Calculated properties

We ran HSE06+D3 on Ba$_3$Ta$_2$Se$_9$ in P2$_1$/c and found that its theoretical least direct gap is 1.71 eV. Experimentally, it has a band gap of 1.6 eV (monoclinic Ba3TM2Se9 type, powder, 298 K, UV-vis diffuse reflectance).
When AcBrCl$_2$ in Pm is calculated with HSE06, the theoretical least direct gap is 5.80 eV, the theoretical band gap with spin-orbit coupling is 5.65 eV and the theoretical least direct gap with spin-orbit coupling is 5.65 eV.
When MnTcCl6 in C2 is calculated with HSE06, the theoretical least direct gap is 2.60 eV.
We ran HSE06 on PdScTeO$_6$ in P4$_2$nm and found that its theoretical least direct gap is 0.52 eV.
We ran HSE06 on BeGeAsP in Cc and found that its theoretical least direct gap is 1.73 eV.
When K3InSe3 in C2/m is calculated with HSE06, the theoretical least direct gap is 3.00 eV and the theoretical band gap with spin-orbit coupling is 2.88 eV.
We ran HSE06 on Sn$_6$NbOF$_{15}$ in Cc and found that its theoretical least direct gap is 3.95 eV, its theoretical band gap with spin-orbit coupling is 3.95 eV and its theoretical least direct gap with spin-orbit coupling is 3.95 eV.
When NaTa(BO$_3$)$_2$ in R$\bar{3}$ is calculated with HSE06, the theoretical least direct gap is 6.03 eV, the theoretical band gap with spin-orbit coupling is 5.65 eV and the theoretical least direct gap with spin-orbit coupling is 5.99 eV.
When SrGe$_2$P$_2$ in P4$_2$mc is calculated with HSE06, the theoretical least direct gap is 1.17 eV and the theoretical band gap with spin-orbit coupling is 1.08 eV.
We ran HSE06 on SrGa2N2 in R-3m and found that its theoretical least direct gap is 1.77 eV.
We ran HSE06+D3 on TiS$_3$ in P2$_1$/m and found that its theoretical least direct gap is 1.10 eV, its density is 3.45 g/cm³ and its energy above competing phases is -50 meV/atom. When TiS3 (P21/m) is measured, the band gap is 0.9 eV (77 K, photocurrent spectroscopy) and the density is 3.25 g/cm³ (x-ray).
We ran HSE06 on α-GeSe in Pnma and found that its theoretical least direct gap is 1.41 eV. As measured, GeSe (Pnma) has a smallest direct gap of 1.15 eV (single crystal, room-temperature absorption).
When MgThN2 in R-3m is calculated with HSE06, the theoretical least direct gap is 3.15 eV and the theoretical band gap with spin-orbit coupling is 2.25 eV.
When ZrSe2 in I4/m is calculated with HSE06, the theoretical least direct gap is 1.33 eV and the theoretical band gap with spin-orbit coupling is 1.19 eV. Experiment gives ZrSe2 (P-3m1) a smallest direct gap of 1.61 eV and a band gap of 1.12 eV (single crystal, optical absorption).
We ran r2SCAN on CeAgOTe in P4/nmm and found that its theoretical least direct gap is 0.76 eV and its theoretical band gap with spin-orbit coupling is 0.71 eV.
When TbInSnCl$_6$ in P312 is calculated with HSE06 (remark: 4f levels left out), the theoretical least direct gap is 4.08 eV, the theoretical band gap with spin-orbit coupling is 3.87 eV and the theoretical least direct gap with spin-orbit coupling is 4.02 eV.
When rhombohedral LaCrO3 in R-3c is calculated with GW (G0W0 from r2SCAN), the theoretical least direct gap is 3.85 eV, the theoretical band gap with spin-orbit coupling is 3.74 eV, the quasiparticle weight at valence top is 0.72 and the quasiparticle weight at conduction bottom is 0.73. Experimentally, LaCrO3 (orthorhombic, Pnma) has an optical gap of 3.4 eV (optical measurement).
When Ca$_2$IBr$_3$ in R$\bar{3}$m is calculated with HSE06, the theoretical least direct gap is 5.10 eV, the theoretical band gap with spin-orbit coupling is 4.88 eV and the theoretical least direct gap with spin-orbit coupling is 4.88 eV.
When Zn$_2$SnSiP$_4$ in I$\bar{4}$ is calculated with HSE06, the theoretical least direct gap is 2.20 eV, the density is 3.99 g/cm³ and the energy above competing phases is 8 meV/atom.
When Fe$_2$MoO$_4$ in C2/m is calculated with HSE06, the theoretical least direct gap is 1.75 eV.
When tetragonal Rb2AgCdF6 in #139 is calculated with HSE06, the theoretical least direct gap is 2.46 eV.
We ran HSE06 on tetragonal Li2CaPaSe4 in #119 and found that its theoretical least direct gap is 2.01 eV.
We ran HSE06 on Li2MnI5 in Cm and found that its theoretical least direct gap is 0.65 eV.
We ran HSE06 on Cu$_2$Ga$_2$SeS$_3$ in C2 and found that its theoretical least direct gap is 1.94 eV, its density is 4.65 g/cm³ and its energy above competing phases is 5 meV/atom. In experiments on CuGaS1.5Se0.5 (alloy, I-42d), the optical gap is 2.14 eV (absorption).
When BaCoCm$_2$S$_5$ in I4/mcm is calculated with HSE06, the theoretical least direct gap is 1.93 eV and the theoretical band gap with spin-orbit coupling is 1.92 eV.
We ran HSE06 on LiTlNpCl$_6$ in P$\bar{3}$1c and found that its theoretical least direct gap is 3.06 eV.
We ran HSE06 on BiCuP$_2$Se$_6$ in R$\bar{3}$ and found that its theoretical least direct gap is 2.17 eV, its theoretical band gap with spin-orbit coupling is 1.62 eV and its theoretical least direct gap with spin-orbit coupling is 1.80 eV. As measured, BiCuP2Se6 (P-31c) has a band gap of 1.2 eV (powder, 295 K, diffuse reflectance).
We ran r2SCAN+U+rVV10 on CdMn2Cl6 in P-31m and found that its theoretical least direct gap is 3.96 eV.
When AlTi$_4$Se$_8$ in F$\bar{4}$3m is calculated with HSE06, the theoretical least direct gap is 1.18 eV.
When LiMg$_3$AlTeSe$_4$ in R$\bar{3}$m is calculated with HSE06, the theoretical least direct gap is 2.14 eV.
When NiFe5(PO4)6 in P1 is calculated with HSE06, the theoretical least direct gap is 1.47 eV.
We ran HSE06 on K5SbO5 in C2 and found that its theoretical least direct gap is 3.10 eV, its theoretical band gap with spin-orbit coupling is 2.86 eV and its theoretical least direct gap with spin-orbit coupling is 3.10 eV.